MS-B86bl predicts that tetragonal NbNi [P4/nmm] has an E<sub>f</sub> of -0.15 eV atom⁻¹. In experiments on Nb6.5Ni6.5 (alloy, R-3m), the formation enthalpy is -293.8 kJ/mol (calorimetry). r2SCAN+U gives triclinic YCoMnO<sub>5</sub> [P-1] an E<sub>f</sub> of -2.31 eV atom⁻¹. r2SCAN meta-GGA gives La4P3Se [Cmmm] an E<sub>f</sub> of -1.99 eV atom⁻¹. r2SCAN meta-GGA gives rhombohedral Ag<sub>4</sub>GeP<sub>10</sub> [R3m] an E<sub>f</sub> of -0.03 eV atom⁻¹. r2SCAN meta-GGA gives tetragonal NaLiIn<sub>2</sub>O<sub>4</sub> [I-4] an E<sub>f</sub> of -1.76 eV atom⁻¹. r2SCAN+rVV10 gives CsRbSn2O3 [R-3m] an E<sub>f</sub> of -1.62 eV atom⁻¹. r2SCAN meta-GGA predicts that LaMg4Ga3 [P4/mmm] has an E<sub>f</sub> of -0.39 eV atom⁻¹. r2SCAN+rVV10 predicts that monoclinic Cs<sub>2</sub>MgU<sub>2</sub>S<sub>6</sub> [C2/m] has an E<sub>f</sub> of -1.72 eV atom⁻¹. r2SCAN meta-GGA predicts that eta-W<sub>6</sub>Fe<sub>6</sub>C has an E<sub>f</sub> of 0.05 eV atom⁻¹. PET-MAD-S 1.6+D3(BJ) (machine-learned potential) gives Ba4TeSeH4 [Cmmm] an E<sub>f</sub> of -1.30 eV atom⁻¹. r2SCAN meta-GGA gives tetragonal LaCu<sub>2</sub>ScO<sub>2</sub>Se<sub>2</sub> [P4mm] an E<sub>f</sub> of -2.08 eV atom⁻¹. r2SCAN meta-GGA predicts that rhombohedral Zr<sub>2</sub>InN [R-3m] has an E<sub>f</sub> of -1.19 eV atom⁻¹. BLYP predicts that orthorhombic LaScO3 [Pnma] has an E<sub>f</sub> of -3.66 eV atom⁻¹. GGA-PBEsol predicts that monoclinic Pd<sub>5</sub>Pb [C2/m] has an E<sub>f</sub> of -0.19 eV atom⁻¹. r2SCAN+rVV10 predicts that orthorhombic C<sub>18</sub>H<sub>12</sub>ClCu<sub>2</sub>N<sub>4</sub>O<sub>2</sub> [Ama2] has an E<sub>f</sub> of -0.12 eV atom⁻¹. r2SCAN meta-GGA gives CaPt5As [R-3] an E<sub>f</sub> of -0.60 eV atom⁻¹.